At the DFT (PBEsol) level, chalcopyrite copper aluminum disulfide [I-42d] (+1% (110) biaxial strain) shows an absorption edge at α = 10 μm⁻¹ of 2.913 eV, a reflectance (589 nm) of 24.90 %, a refractive index n (λ = 589 nm) of 2.989, an extinction coefficient at 589 nm of 0.096, a refractive index n (λ = 193 nm) of 3.024 and an extinction coefficient at 193 nm of 1.840. When unstrained CuAlS2 (chalcopyrite, I-42d) is measured, the refractive index is 2.4.
According to AK13, Na2ZnSnS4 [I-42m] has an absorption edge at α = 10 μm⁻¹ of 4.033 eV, a reflectance (589 nm) of 11.87 %, a refractive index n (λ = 589 nm) of 2.051, an extinction coefficient at 589 nm of 0.000, a refractive index n (λ = 193 nm) of 2.094 and an extinction coefficient at 193 nm of 1.207.
At the HSE06 hybrid DFT level, magnesium tantalate [C2/m] shows an absorption edge at α = 10 μm⁻¹ of 6.317 eV, a reflectance (589 nm) of 10.97 %, a refractive index n (λ = 589 nm) of 1.991, an extinction coefficient at 589 nm of 0.000, a refractive index n (λ = 193 nm) of 2.905 and an extinction coefficient at 193 nm of 0.238. As measured, MgTa2O6 (P42/mnm) has a refractive index of 2.18 (along c, direct focusing in a polarizing microscope).
According to HSE06 hybrid DFT, LuAlB2O6 [R-3] (+1.6% biaxial strain in the (0001) plane) has an absorption edge at α = 10 μm⁻¹ of 8.079 eV, a reflectance (589 nm) of 7.013 %, a refractive index n (λ = 589 nm) of 1.720, an extinction coefficient at 589 nm of 0.000, a refractive index n (λ = 193 nm) of 1.903 and an extinction coefficient at 193 nm of 0.000.
According to HSE12s, Au2ZnSiS2Te2 [C2] has an absorption edge at α = 10 μm⁻¹ of 2.557 eV, a reflectance (589 nm) of 28.96 %, a refractive index n (λ = 589 nm) of 3.330, an extinction coefficient at 589 nm of 0.002, a refractive index n (λ = 193 nm) of 1.855 and an extinction coefficient at 193 nm of 1.952.
According to r2SCAN+D3(BJ), vanadium pentasulfide [Pmmn] has an absorption edge at α = 10 μm⁻¹ of 0.992 eV, a reflectance (589 nm) of 34.47 %, a refractive index n (λ = 589 nm) of 3.535, an extinction coefficient at 589 nm of 1.006, a refractive index n (λ = 193 nm) of 0.949 and an extinction coefficient at 193 nm of 1.175.
According to DFT-LDA, CaSn2S3 [P-3m1] (P = 3 GPa) has an absorption edge at α = 10 μm⁻¹ of 1.774 eV, a reflectance (589 nm) of 42.22 %, a refractive index n (λ = 589 nm) of 4.547, an extinction coefficient at 589 nm of 0.841, a refractive index n (λ = 193 nm) of 1.049 and an extinction coefficient at 193 nm of 1.933.
At the r2SCAN+rVV10 level, cubic PbHfO3 [Pm-3m] shows an absorption edge at α = 10 μm⁻¹ of 3.599 eV, a reflectance (589 nm) of 19.14 %, a refractive index n (λ = 589 nm) of 2.555, an extinction coefficient at 589 nm of 0.000, a refractive index n (λ = 193 nm) of 2.576 and an extinction coefficient at 193 nm of 1.681.
According to M08-SO, CdTiSi2O7 [C2] has an absorption edge at α = 10 μm⁻¹ of 8.292 eV, a reflectance (589 nm) of 6.575 %, a refractive index n (λ = 589 nm) of 1.690, an extinction coefficient at 589 nm of 0.000, a refractive index n (λ = 193 nm) of 1.861 and an extinction coefficient at 193 nm of 0.000.
According to rMGGAC, AlAsSiS [P3m1] (-1% (0001) biaxial strain) has an absorption edge at α = 10 μm⁻¹ of 3.182 eV, a reflectance (589 nm) of 22.64 %, a refractive index n (λ = 589 nm) of 2.815, an extinction coefficient at 589 nm of 0.000, a refractive index n (λ = 193 nm) of 2.087 and an extinction coefficient at 193 nm of 1.773.
According to r2SCAN meta-GGA, AlGaS2Te [Imm2] (SL with (m, n) = (1, 1)) has an absorption edge at α = 10 μm⁻¹ of 3.040 eV, a reflectance (589 nm) of 20.90 %, a refractive index n (λ = 589 nm) of 2.684, an extinction coefficient at 589 nm of 0.000, a refractive index n (λ = 193 nm) of 2.145 and an extinction coefficient at 193 nm of 2.001.
According to r2SCAN meta-GGA, Hf2ZrSiO8 [P-42m] has an absorption edge at α = 10 μm⁻¹ of 5.730 eV, a reflectance (589 nm) of 13.18 %, a refractive index n (λ = 589 nm) of 2.140, an extinction coefficient at 589 nm of 0.000 and a refractive index n (λ = 193 nm) of 2.646.